First-principles data

Formula; Symmetry; Case; expt.; Method; Result
Mo2CAl; #187; -; -; GGA-PBEsol; "electronic DOS in a window of about ±0.2 eV centered on the Fermi energy 0.579 states/eV per atom; mean carrier speed at the Fermi energy 3.606 10⁵ m/s; Hill shear modulus 128.8 GPa; VRH Young's modulus 324.5 GPa; stiffness matrix element C11 371.5 GPa; stiffness matrix element C12 186.5 GPa"
Pt (platinum); -; -; plasma energy = 5.15 eV (Drude fit by eye to infrared optical constants); DFT-LDA; "electronic DOS in a window of about ±0.2 eV centered on the Fermi energy 1.736 states/eV per atom; mean carrier speed at the Fermi energy 4.439 10⁵ m/s; polarization-averaged intraband plasma energy 9.101 eV; orientationally averaged ρλ figure of merit 3.376 10⁻¹⁶ Ω m²"
B2 RuAl; Pm-3m; at 5 GPa; -; WC; "electronic DOS in a window of about ±0.2 eV centered on the Fermi energy 0.772 states/eV per atom; mean carrier speed at the Fermi energy 5.693 10⁵ m/s"
Ag3Sn; -; (100) film, ~7 Å thick; -; r²SCAN+SOC; electronic DOS in a window of about ±0.2 eV centered on the Fermi energy 0.298 states/eV per atom
TaW3; #221; -; -; GGA-PBE; "electronic DOS in a window of about ±0.2 eV centered on the Fermi energy 1.373 states/eV per atom; mean carrier speed at the Fermi energy 3.541 10⁵ m/s"
PtGe; P63/mmc; on the lattice of PtSn; -; revPBE; "electronic DOS in a window of about ±0.2 eV centered on the Fermi energy 0.531 states/eV per atom; mean carrier speed at the Fermi energy 6.809 10⁵ m/s"
Sn2ZnO3; #164; -; -; GGA-PBE; electronic DOS in a window of about ±0.2 eV centered on the Fermi energy 0.153 states/eV per atom
Ba; Im-3m; at 4.5 GPa; -; revTPSS; "electronic DOS in a window of about ±0.2 eV centered on the Fermi energy 1.289 states/eV per atom; mean carrier speed at the Fermi energy 4.346 10⁵ m/s"
WC-type ZrS; P-6m2; -; -; optB88-vdW; electronic DOS in a window of about ±0.2 eV centered on the Fermi energy 0.128 states/eV per atom
δ-titanium(II) hydride; #225; biaxial ε_∥ = -1%, (001) plane; -; GGA-PBE; "electronic DOS in a window of about ±0.2 eV centered on the Fermi energy 0.549 states/eV per atom; mean carrier speed at the Fermi energy 1.857 10⁵ m/s; polarization-averaged intraband plasma energy 2.846 eV; bare in-plane plasma frequency ω_p,ab 2.842 eV; Drude plasma frequency for light polarized along c 2.855 eV; orientationally averaged ρλ figure of merit 12.32 10⁻¹⁶ Ω m²"
cubic niobium stannide; -; -; -; GGA-PBE; electronic DOS in a window of about ±0.2 eV centered on the Fermi energy 1.473 states/eV per atom
YIr2Si2; #139; -; -; GGA-PBEsol; "electronic DOS in a window of about ±0.2 eV centered on the Fermi energy 0.341 states/eV per atom; polarization-averaged intraband plasma energy 4.435 eV; bare in-plane plasma frequency ω_p,ab 3.821 eV; Drude plasma frequency for light polarized along c 5.459 eV; orientationally averaged ρλ figure of merit 16.09 10⁻¹⁶ Ω m²; bulk resistivity × MFP, basal plane 20.43 10⁻¹⁶ Ω m²"
MgGeSe3; #148; -; -; GGA-PBEsol; "electronic DOS in a window of about ±0.2 eV centered on the Fermi energy 0.109 states/eV per atom; Hill shear modulus 21.42 GPa; VRH Young's modulus 57.60 GPa; stiffness matrix element C11 102.6 GPa; stiffness matrix element C12 54.29 GPa; stiffness matrix element C13 39.36 GPa"
Sn2GePb; #156; -; -; GGA-PBEsol; "electronic DOS in a window of about ±0.2 eV centered on the Fermi energy 0.205 states/eV per atom; mean carrier speed at the Fermi energy 4.133 10⁵ m/s"
Ag (metallic silver); -; biaxial ε_∥ = -1.5%, (001) plane; unstrained Ag (Fm-3m): plasma energy = 9.1 eV (300 K, infrared Drude fit), plasma energy = 9.2 eV (Drude fit with constant interband permittivity); revPBE; "electronic DOS in a window of about ±0.2 eV centered on the Fermi energy 0.271 states/eV per atom; mean carrier speed at the Fermi energy 14.14 10⁵ m/s; polarization-averaged intraband plasma energy 9.063 eV; bare in-plane plasma frequency ω_p,ab 9.056 eV; Drude plasma frequency for light polarized along c 9.078 eV; orientationally averaged ρλ figure of merit 8.716 10⁻¹⁶ Ω m²"
HfNbC2; #187; -; -; PBEsol+SOC; "electronic DOS in a window of about ±0.2 eV centered on the Fermi energy 0.688 states/eV per atom; mean carrier speed at the Fermi energy 3.074 10⁵ m/s"